{"compound": "Fm-3m NaF(100) deposited on I4/mmm Ba2ZrO4(001)", "method": "r2SCAN+rVV10 with HSE06 band edges", "VBO (NaF relative to Ba2ZrO4) [eV]": -3.62, "CBO (NaF relative to Ba2ZrO4) [eV]": 0.601}
{"compound": "Al2Fe3W2", "space_group": "R3m, No. 160", "system": "point defect Ni_{Fe} (site 1 of 3), substitution level 1/12", "method": "DFT-PBEsol", "cell length a [Å]": 4.041, "unit cell dimension c [Å]": 19.65, "mean dopant–neighbour distance over the 11 closest atoms [Å]": 2.588, "relative variation of the volume per atom [%]": 0.435}
{"compound": "Ni2Co2PtAl5", "space_group": "C2/m", "method": "DFT-PBEsol", "density [g/cm³]": 7.750, "nearest-neighbor distance averaged over all atoms [Å]": 2.461, "cell length a [Å]": 12.43, "cell length b [Å]": 4.050, "unit cell dimension c [Å]": 5.032, "angle between the a and c axes of the conventional cell [degrees]": 107.0}
{"compound": "GaSSc4Se2", "space_group": "P2/m, No. 10", "method": "DFT (r2SCAN)", "free-carrier plasma energy without interband screening [eV]": 3.56, "lowest bare plasma energy over all polarisations [eV]": 3.22, "lowest bulk plasmon energy [eV]": 17.91, "absorptance averaged over the solar spectrum in the opaque limit [%]": 55, "daylight transmittance of a 10 nm film [%]": 42, "hyperbolic window width [eV]": 0.00}
{"compound": "ScZrCo2", "space_group": "P4/mmm", "method": "DFT (r2SCAN)", "J_s [T]": 0.22, "P(E_F) [%]": 55}
{"compound": "BCa2HN2", "space_group": "Pnma, No. 62", "system": "free carriers (electrons)", "method": "HSE06+SOC", "thermoelectric power at 900 K and a carrier density of 1e+18 cm⁻³ [μV/K]": -747, "thermoelectric power at 900 K and a carrier density of 1e+19 cm⁻³ [μV/K]": -549, "thermoelectric power at 900 K and a carrier density of 1e+20 cm⁻³ [μV/K]": -352, "thermoelectric power at 900 K and a carrier density of 1e+21 cm⁻³ [μV/K]": -166}
{"compound": "fluorite-type H2Pu", "method": "DFT (r2SCAN)", "imaginary part of the interband dielectric function at 3 eV": 6.7, "imaginary part of the interband dielectric function at 5 eV": 4.7}
{"compound": "AlI2Cl", "space_group": "Cm", "method": "r2SCAN+rVV10", "valence-band separation E_v1 − E_v2 [eV]": 0.55}
{"compound": "amorphous As46S54", "method": "hybrid DFT (HSE06)", "remark": "a learned potential made the glass", "computed bandgap energy with band tails omitted [eV]": 2.546}
{"compound": "AgGa2Y", "space_group": "Cmcm, No. 63", "method": "DFT (r2SCAN)", "electric field gradient (EFG) V_zz at yttrium nuclei [×10²¹ V/m²]": 1.61, "yttrium electric field gradient (EFG) asymmetry parameter": 0.14, "electric field gradient (EFG) V_zz at silver nuclei [×10²¹ V/m²]": -1.13, "silver electric field gradient (EFG) asymmetry parameter": 0.51, "electric field gradient (EFG) V_zz at gallium nuclei [×10²¹ V/m²]": 2.53, "gallium electric field gradient (EFG) asymmetry parameter": 0.12}
{"compound": "Mg2Pd4Sr3", "space_group": "C2/m, No. 12", "method": "DFT (r2SCAN)", "perceptual lightness L*": 76, "a*": 3, "color parameter b*": 7, "metric chroma C*_ab": 8}
{"compound": "AsBa2Cl", "space_group": "R-3m, No. 166", "method": "r2SCAN+rVV10", "compression modulus [GPa]": 30}
{"compound": "Ca2GaGe", "space_group": "Amm2", "method": "DFT (r2SCAN)", "density [g/cm³]": 3.64, "E_compound − E_competing phases [meV per atom]": -7, "cohesive energy (E_coh) [eV per atom]": 3.42, "total density of states (TDOS) at E_F [per eV per atom]": 0.26}
{"compound": "C14H16O2", "space_group": "P21, No. 4", "method": "r2SCAN+rVV10", "2p-projected electron count per C site in the occupied bands": 2.8, "C 2p-band center vs. VBM (occupied states) [eV]": -4.50, "1s-projected electron count per H site in the occupied bands": 0.7, "H 1s-band center vs. VBM (occupied states) [eV]": -4.98, "2p-projected electron count per O site in the occupied bands": 4.5, "O 2p-band center vs. VBM (occupied states) [eV]": -3.37}
{"compound": "As6NiPd", "space_group": "C2/m, No. 12", "method": "DFT (r2SCAN)", "electric field gradient (EFG) V_zz at nickel nuclei [×10²¹ V/m²]": -1.21, "nickel electric field gradient (EFG) asymmetry parameter": 0.69, "Ni quadrupolar coupling constant C_Q (absolute value) [MHz]": 4.74, "highest Ni NQR frequency [MHz]": 2.55}
{"compound": "TiO2", "system": "Ag migration by the interstitial mechanism, anatase, charge +1", "method": "hybrid DFT (HSE06)", "remark": "this method missed its lab check", "migration barrier in all three dimensions [eV]": 0.83}
{"compound": "Cu2ScSi2", "space_group": "I4/mmm, No. 139", "method": "DFT (r2SCAN)", "net magnetization [μB/atom]": 0.00}
{"compound": "La3Se8Y", "space_group": "Cm, No. 8", "method": "WC", "remark": "doubtful: it includes the strain energy of another functional's geometry", "LaSe2–YSe2 mixing energy (C2/m endmembers as reference) [meV per atom]": 21.02}
{"compound": "SmCuO2", "space_group": "R-3m", "method": "DFT-PBEsol", "average volume per atom [Å³ per atom]": 16.1, "experimental value": "volume 16.51 Å³/atom (diffraction)"}
{"compound": "IrO9V3", "space_group": "C2/c, No. 15", "system": "point defect O_{i}", "method": "DD-RSH-CAM", "remark": "further charges may be stable", "charge-state transition level (0/1-) referenced to the VBM [eV]": 0.91, "charge-state transition level (0/1-) under the CBM [eV]": 1.57, "charge-state transition level (1-/2-) referenced to the VBM [eV]": 0.95, "charge-state transition level (1-/2-) under the CBM [eV]": 1.52}
{"compound": "AuCr3Pd12", "space_group": "P4/mmm, No. 123", "method": "DFT (r2SCAN)", "mean Cr Bader volume [Å³]": 10.6, "mean Pd Bader volume [Å³]": 15.8, "mean Au Bader volume [Å³]": 17.3}
{"compound": "Br6NpTl", "space_group": "R-3, No. 148", "method": "hybrid DFT (HSE06)", "computed E_gap [eV]": 1.24}
{"compound": "ordered In2SSe1.5Te0.5", "space_group": "Pm, No. 6", "system": "P = 1.5 GPa", "method": "DFT (LDA)", "computed E_gap [eV]": 0.00}
{"compound": "RbDyS2", "space_group": "R-3m", "system": "Dy on Rb's site", "method": "r2SCAN+rVV10 with HSE06 band edges", "remark": "further charges may be stable", "number of unpaired spins in the +2 charge state (4f electrons not counted)": 0.00, "number of unpaired spins in the +1 charge state (4f electrons not counted)": 1}